Q: What does r²SCANh give for MgB2C2 (Pnnm, no. 58)?
A: The calculated VBM–CBM gap is 2.2 eV.

Task: estimate the DFT (r2SCAN) result for PtVB5P6O26 (P2, no. 3).
Answer: calculated VBM–CBM gap 1.2 eV

Task: estimate the DFT (r2SCAN) result for La2AlWN5 (Imm2, no. 44).
Answer: calculated VBM–CBM gap 1.4 eV

Q: What does DFT (r2SCAN) give for La5RhIn2 (Pbam, no. 55)?
A: The calculated VBM–CBM gap is 0.0 eV.

Task: estimate the DFT (r2SCAN) result for FeCo8 (I4/mmm, no. 139) (-1% [110] uniaxial strain).
Answer: calculated VBM–CBM gap 0.0 eV

Q: What does DFT (r2SCAN) give for In2TiTa2S6 (C2/m)?
A: The calculated VBM–CBM gap is 0.0 eV.

Task: estimate the hybrid DFT (HSE06) result for Cu2AlBS4 (P1, no. 1).
Answer: calculated VBM–CBM gap 1.9 eV

Task: estimate the DFT-PBEsol result for CsLiTlBi (R3m, no. 160).
Answer: calculated VBM–CBM gap 0.3 eV

As measured, unstrained ZnO (phase not stated) has a band gap of 3.44 eV (4 K, direct).
Q: What does DD-RSH-CAM give for ZnO (P3m1) (+1.2% uniaxial strain along [11-20])?
A: The calculated VBM–CBM gap is 3.2 eV.

Experimentally, TaRh (phase not stated) has a band gap of 0 eV (a metal, no gap).
Q: What does optB86b-vdW give for TaRh (P2/m)?
A: The calculated VBM–CBM gap is 0.0 eV.

Q: What does DFT (r2SCAN) give for BaPtSi (P213)?
A: The calculated VBM–CBM gap is 0.0 eV.

Task: estimate the hybrid DFT (HSE06) result for Ba(O2)F3 (P-1, no. 2).
Answer: calculated VBM–CBM gap 2.7 eV

Q: What does hybrid DFT (HSE06) give for RuPdZnGa (F-43m)?
A: The calculated VBM–CBM gap is 0.0 eV.

Q: What does hybrid DFT (HSE06) give for Ni2PdAgIn2 (Amm2, no. 38)?
A: The calculated VBM–CBM gap is 0.0 eV.

Q: What does LAK give for LiTlZrF6 (P312, no. 149) (under biaxial strain of +1.5% in the (0001) plane)?
A: The calculated VBM–CBM gap is 5.8 eV.

Experimentally, unstrained Cr2B (Fddd) has a band gap of 0 eV (a metal, no gap).
Q: What does HSEsol give for orthorhombic Cr2B ((001) in-plane biaxial strain of +3.6%, no out-of-plane cell relaxation)?
A: The calculated VBM–CBM gap is 0.0 eV.